[r2SCAN+U] MnClF in Pmn21: maximum local magnetic moment = 4.26 μ_B, magnetization = 0.00 T, energy of the lowest non-ferromagnetic order relative to the ferromagnetic state = -16.5 meV per magnetic atom
[r2SCAN] LiCaGdSn in F-43m, No. 216: maximum local magnetic moment = 7.41 μ_B, magnetization = 0.00 T, absolute value of the spin polarization at EF = 0.0 %, energy of the lowest non-ferromagnetic order relative to the ferromagnetic state = -60 meV per magnetic atom
[r2SCAN] Fe₆ZnGa in P4/mmm, No. 123: maximum local magnetic moment = 2.72 μ_B, magnetization = 1.82 T, absolute value of the spin polarization at EF = 60 %, energy of the lowest non-ferromagnetic order relative to the ferromagnetic state = 138 meV per magnetic atom
[r2SCAN+U] FeSbO₄ in Cmmm, No. 65: maximum local magnetic moment = 4.03 μ_B, magnetization = 0.00 T
[r2SCAN] ReMnSi in P-62m: maximum local magnetic moment = 3.37 μ_B, magnetization = 0.00 T, absolute value of the spin polarization at EF = 0.0 %, energy of the lowest non-ferromagnetic order relative to the ferromagnetic state = -55 meV per magnetic atom
[r2SCAN] Mn₆CoB₆ in Cmmm, No. 65 (remark: the magnetic order is undecided): maximum local magnetic moment = 2.69 μ_B, magnetization = 1.59 T, absolute value of the spin polarization at EF = 25 %, energy of the lowest non-ferromagnetic order relative to the ferromagnetic state = 4 meV per magnetic atom
[PBE] LuFe₂Co₃ in P6/mmm, No. 191: maximum local magnetic moment = 2.50 μ_B, magnetization = 1.27 T, absolute value of the spin polarization at EF = 41 %, energy of the lowest non-ferromagnetic order relative to the ferromagnetic state = 85 meV per magnetic atom
[r2SCAN+U] WICl₂ in Fdd2, No. 43 (remark: the magnetic order is undecided): maximum local magnetic moment = 1.96 μ_B, magnetization = 0.00 T, energy of the lowest non-ferromagnetic order relative to the ferromagnetic state = 0.0 meV per magnetic atom
[r2SCAN+U] Cu₂NiO₄ in C2/c, No. 15: maximum local magnetic moment = 1.68 μ_B, magnetization = 0.00 T, energy of the lowest non-ferromagnetic order relative to the ferromagnetic state = -12 meV per magnetic atom
[r2SCAN+U] KMnF₅ in Immm, No. 71: maximum local magnetic moment = 2.43 μ_B, magnetization = 0.00 T, energy of the lowest non-ferromagnetic order relative to the ferromagnetic state = -6 meV per magnetic atom
[r2SCAN] LiRuO₃ in R3c, No. 161: maximum local magnetic moment = 1.27 μ_B, magnetization = 0.00 T, energy of the lowest non-ferromagnetic order relative to the ferromagnetic state = -220 meV per magnetic atom
[r2SCAN+rVV10] Mg₃Mn₂V₂O₈ in C2/m, No. 12: maximum local magnetic moment = 4.11 μ_B, magnetization = 0.00 T, energy of the lowest non-ferromagnetic order relative to the ferromagnetic state = -96 meV per magnetic atom
[PBEsol] 1T-VTe₂: maximum local magnetic moment = 0.79 μ_B, magnetization = 0.00 T, absolute value of the spin polarization at EF = 0.0 %, energy of the lowest non-ferromagnetic order relative to the ferromagnetic state = -6 meV per magnetic atom
[r2SCAN+rVV10] EuI2 in Pnma: maximum local magnetic moment = 6.95 μ_B, magnetization = 0.74 T, energy of the lowest non-ferromagnetic order relative to the ferromagnetic state = 2 meV per magnetic atom
[r2SCAN+U] Cs2NiO3 in C2/m: maximum local magnetic moment = 1.93 μ_B, magnetization = 0.00 T, energy of the lowest non-ferromagnetic order relative to the ferromagnetic state = -7 meV per magnetic atom
[PBE] La2AuIn in Fm-3m: maximum local magnetic moment = 0.05 μ_B, magnetization = 0.02 T, absolute value of the spin polarization at EF = 26 %, energy of the lowest non-ferromagnetic order relative to the ferromagnetic state = 0.0 meV per magnetic atom
[r2SCAN+U] Ni₂InSbO₆ in R3, No. 146: maximum local magnetic moment = 1.71 μ_B, magnetization = 0.00 T, energy of the lowest non-ferromagnetic order relative to the ferromagnetic state = -2.3 meV per magnetic atom; vs expt.: ordered moment = 1.89 μB (trigonal corundum-related Ni3TeO6 type, for Ni, 1.7 K, neutron powder diffraction)
[r2SCAN] Ir2CoAl in Fm-3m: maximum local magnetic moment = 2.14 μ_B, magnetization = 0.60 T, absolute value of the spin polarization at EF = 72 %, energy of the lowest non-ferromagnetic order relative to the ferromagnetic state = 66.2 meV per magnetic atom
[r2SCAN+U] Al2CrVO6 in R3: maximum local magnetic moment = 2.48 μ_B, magnetization = 0.63 T, energy of the lowest non-ferromagnetic order relative to the ferromagnetic state = 5 meV per magnetic atom
[r2SCAN+U] Na₂FeO₃ in Cmc2₁, No. 36: maximum local magnetic moment = 3.13 μ_B, magnetization = 0.00 T, energy of the lowest non-ferromagnetic order relative to the ferromagnetic state = -101 meV per magnetic atom
[r2SCAN] Sc₂MnCo₄Al in R-3m, No. 166: maximum local magnetic moment = 3.48 μ_B, magnetization = 0.00 T, absolute value of the spin polarization at EF = 0.0 %, energy of the lowest non-ferromagnetic order relative to the ferromagnetic state = -31.2 meV per magnetic atom
[r2SCAN] Mn3B4 in Immm: maximum local magnetic moment = 2.45 μ_B, magnetization = 1.44 T, absolute value of the spin polarization at EF = 14 %, energy of the lowest non-ferromagnetic order relative to the ferromagnetic state = 34 meV per magnetic atom; vs expt.: ordered moment = 2.92 μB (orthorhombic, for Mn, 4.2 K, Mn I site)
[r2SCAN+U+rVV10] K₃Mo₂Br₃Cl₆ in P1, No. 1: maximum local magnetic moment = 2.05 μ_B, magnetization = 0.00 T, energy of the lowest non-ferromagnetic order relative to the ferromagnetic state = -30 meV per magnetic atom
[r2SCAN] Sc2CoIn in P4/mmm (remark: the magnetic order is undecided): maximum local magnetic moment = 1.58 μ_B, magnetization = 0.15 T, absolute value of the spin polarization at EF = 9 %, energy of the lowest non-ferromagnetic order relative to the ferromagnetic state = 4 meV per magnetic atom
[r2SCAN] Cs₂NaMoF₆ in Fm-3m, No. 225: maximum local magnetic moment = 1.72 μ_B, magnetization = 0.00 T, energy of the lowest non-ferromagnetic order relative to the ferromagnetic state = 0.0 meV per magnetic atom
[r2SCAN] YFe₂B₂ in I4/mmm, No. 139 (remark: the magnetic order is undecided): maximum local magnetic moment = 1.71 μ_B, magnetization = 0.58 T, absolute value of the spin polarization at EF = 5 %, energy of the lowest non-ferromagnetic order relative to the ferromagnetic state = 0.0 meV per magnetic atom
[r2SCAN+U+rVV10] Cs₂NiVBr₆ in Fm-3m, No. 225: maximum local magnetic moment = 2.67 μ_B, magnetization = 0.20 T, energy of the lowest non-ferromagnetic order relative to the ferromagnetic state = 13 meV per magnetic atom
[r2SCAN] BaCu₂Ge₂O₇ in Pnma, No. 62: maximum local magnetic moment = 0.63 μ_B, magnetization = 0.00 T, energy of the lowest non-ferromagnetic order relative to the ferromagnetic state = -54 meV per magnetic atom
[r2SCAN+U] Na₂FeF₆ in P-31m, No. 162 (remark: the magnetic order is undecided): maximum local magnetic moment = 3.29 μ_B, magnetization = 0.00 T, energy of the lowest non-ferromagnetic order relative to the ferromagnetic state = -1 meV per magnetic atom
[r2SCAN+U] Ga₄VO₈ in C2/m, No. 12 (remark: the magnetic order is undecided): maximum local magnetic moment = 0.82 μ_B, magnetization = 0.08 T, energy of the lowest non-ferromagnetic order relative to the ferromagnetic state = 0.0 meV per magnetic atom
[r2SCAN] NdCd in Pm-3m (remark: 4f moments left out): maximum local magnetic moment = 0.23 μ_B, magnetization = 0.11 T, absolute value of the spin polarization at EF = 36 %, energy of the lowest non-ferromagnetic order relative to the ferromagnetic state = 20 meV per magnetic atom
[r2SCAN+rVV10] VTcI₆ in P2₁/m, No. 11: maximum local magnetic moment = 2.25 μ_B, magnetization = 0.00 T, energy of the lowest non-ferromagnetic order relative to the ferromagnetic state = -98 meV per magnetic atom